Computed values

When orthorhombic O3SmV (double counting: following, kelvin: 600) is calculated with r²SCAN+DMFT at 600 K (remark: 4f levels left out), the smaller of the magnetic-ion shares of the valence and conduction band edge states in DMFT, taken as 0 when no gap exists or a wide band sets it is 84 %. When H6Ni2Yb (space group P6/mmm, hexagonal) is calculated with r2SCAN, the Yb 5d projected DOS at the Fermi level (states/eV per Yb atom) is 0.19, the Yb 4f projected DOS at the Fermi level (states/eV per Yb atom) is 3.03, the Ni 3d projected DOS at the Fermi level (states/eV per Ni atom) is 0.36 and the H 1s projected DOS at the Fermi level (states/eV per H atom) is 0.035. We ran r2SCAN on B4Co2Nb (space group Immm, orthorhombic) and found that its elastic tensor component C11 is 581 GPa, its elastic tensor component C12 is 170 GPa, its elastic tensor component C13 is 154 GPa, its elastic tensor component C22 is 529 GPa, its elastic tensor component C23 is 167 GPa and its elastic tensor component C33 is 654 GPa. We ran r2SCAN on BaFeO6SbSr (space group F-43m, cubic) and found that its CBM effective mass is 0.59 m_0. We ran r²SCAN+rVV10 on Rb3Pu2HfS6 (space group C2/m) and found that its intraband plasma frequency is 0.69 eV, its rms Fermi velocity ⟨v_F²⟩^(1/2) is 1.02 ×10⁵ m/s, its ρ0λ product is 125 ×10⁻¹⁶ Ω m², its smallest principal plasma frequency is 0.38 eV, its largest principal value of ωp is 0.84 eV and its ρ × λ (best axis) is 76.0 ×10⁻¹⁶ Ω m². We ran EAM (force field) on B19 TiAu (space group Pmma) (+1.5% biaxial strain in the (001) plane, other dimensions held) and found that its frequency of the lowest Γ-point optical mode (negative values denote imaginary frequencies) is 47.04 1/cm. We ran r2SCAN on B2Eu3N3Rh2 (space group I4/mmm, tetragonal) and found that its abs. cross section per particle volume (small sphere in water, 400–700 nm) is 26 μm²/μm³ and its abs. cross section per particle volume (small sphere in water, 700–1350 nm) is 8.1 μm²/μm³. When DyOPZn (space group R-3m, rhombohedral) (temperature: 300 K) is calculated with r2SCAN, the wavenumber below which modes carry 50% of the heat in a polycrystal with 100 nm grains is 79 1/cm and the wavenumber below which modes carry 90% of the heat in a polycrystal with 100 nm grains is 141 1/cm. We ran r2SCAN on Na3Sc2PaSe6 (space group C2/m) and found that its calculated band gap is 0.00 eV. We ran HSE06 with spin–orbit coupling on mobile electrons in Ag2La2O2SSe (space group P4mm, tetragonal) and found that its maximum PF/τ at 300 K is 2.2 ×10¹⁰ W/(m K² s), its maximum PF/τ at 600 K is 5.9 ×10¹⁰ W/(m K² s) and its maximum PF/τ at 900 K is 9.6 ×10¹⁰ W/(m K² s). We ran r2SCAN on Al4Ga4Mg3 (space group Immm, orthorhombic) and found that its formation energy is -0.03 eV atom⁻¹. We ran r2SCAN on Ru5GeSi4 (space group P4/mmm) and found that its optical reflectivity R at 450 nm is 43 %, its optical reflectivity R at 550 nm is 40 %, its optical reflectivity R at 633 nm is 40 % and its optical reflectivity R at 650 nm is 40 %. We ran r2SCAN on SrMgAu2Si (space group I-4m2) and found that its width of the hyperbolic frequency range is 0.00 eV and its average interband dielectric loss factor ε″ over the 800–2500 nm band is 24. In the lab, Cs2TeBr6 (Fm-3m) shows a volume of 35.71 Å³/atom (diffraction). We ran mBEEF on vacancy-ordered double perovskite cesium hexabromotellurate(IV) and found that its atomic volume is 39.7 Å³/atom. When MnP2O6 (space group C2/c) (at 600 K) is calculated with r²SCAN+U, the lattice thermal conductivity κL is 2.4 W/m-K, the lattice thermal conductivity κl in the absence of isotopic disorder is 2.4 W/m-K, the κ_lat (grain size 100 nm) is 2.2 W/m-K, the lattice thermal diffusivity (D_lat) is 0.81 mm²/s, the constant-volume heat capacity is 2.91 MJ/(m³ K) and the heat-capacity-weighted anharmonic phonon linewidth as a percentage of frequency is 4.9. When Ag6La5Y (space group Cmmm, orthorhombic) is calculated with r2SCAN, the elastic tensor component C11 is 82.7 GPa, the elastic tensor component C12 is 38.1 GPa, the elastic tensor component C13 is 48.7 GPa, the elastic tensor component C22 is 83.8 GPa, the elastic tensor component C23 is 48.5 GPa and the elastic tensor component C33 is 74.2 GPa. When GaCr3HfSe8 (space group R3m) is calculated with r²SCAN and PBEsol+U (remark: signs depend on the cell's orientation), the piezoelectric matrix element d15 (strain-charge form) is -4.0 pC/N, the piezoelectric matrix element d22 (strain-charge form) is 1.0 pC/N, the piezoelectric matrix element d31 (strain-charge form) is 0.4 pC/N and the piezoelectric matrix element d33 (strain-charge form) is 1.3 pC/N. When BaIn3Zn (space group I-4m2, tetragonal) is calculated with r2SCAN, the absorptive part of the interband relative permittivity at 0.5 eV is 45, the absorptive part of the interband relative permittivity at 0.75 eV is 18, the absorptive part of the interband relative permittivity at 1 eV is 16, the absorptive part of the interband relative permittivity at 1.25 eV is 18, the absorptive part of the interband relative permittivity at 1.5 eV is 23 and the absorptive part of the interband relative permittivity at 2 eV is 23. When Al3Ba2Ge (space group Pmm2, orthorhombic) is calculated with r2SCAN, the formation energy is -0.43 eV atom⁻¹. We ran PBEsol on Ga4HgP4Se (space group R3m, rhombohedral) and found that its orientationally averaged effective hole mass (harmonic average) is 0.237 m_0. When AtCl7Ti3 (space group Cm, monoclinic) is calculated with HSE06, the calculated Eg (direct) is 1.29 eV and the calculated band gap with SOC is 1.21 eV. When MoRu3 (space group P-6m2, hexagonal) is calculated with r2SCAN, the optical reflectivity R at 450 nm is 70 %, the optical reflectivity R at 550 nm is 70 %, the optical reflectivity R at 633 nm is 67 % and the optical reflectivity R at 650 nm is 69 %. We ran SevenNet-0 (machine-learned potential) on HfNi6Si6 (space group P6/mmm, hexagonal) and found that its atomic volume is 12.2 Å³/atom. When FeLaRu (space group Imma, orthorhombic) is calculated with r2SCAN, the shortest Fe–Fe distance is 2.58 angstrom, the shortest Fe–Ru distance is 2.69 angstrom and the shortest La–Ru distance is 3.10 angstrom.